Simulation summary

BiO2 (space group Pnna)
functional: mBJ
calculated widest band gap in the vicinity of the Fermi level: 1.769 eV
calculated E_LUMO − E_HOMO: 1.769 eV
experiment: BiO2 (C2/c): optical gap 2.0 eV (at an unstated temperature)

SnSi5C6 (space group Pmm2), neutral point defect V_C (site 1 of 4), 72-atom simulation cell
functional: optB88-vdW
calculated widest band gap in the vicinity of the Fermi level: 0.891 eV
calculated E_LUMO − E_HOMO: 0.000 eV

GaBP2 (space group Pmc2_1), neutral point defect Ga_i, 32-atom simulation cell
functional: DSH
calculated widest band gap in the vicinity of the Fermi level: 0.527 eV
calculated E_LUMO − E_HOMO: 0.527 eV
cell spin magnetic moment: 1 μB
maximum atom-resolved spin moment: 0.092 μB

Ga5InSb6 (space group P2), point defect Ti_Ga (site 2 of 3), 1 in every 10 substituted
functional: hybrid DFT (HSE06)
calculated widest band gap in the vicinity of the Fermi level: 0.862 eV
calculated E_LUMO − E_HOMO: 0.862 eV
cell spin magnetic moment: 1 μB
maximum atom-resolved spin moment: 0.959 μB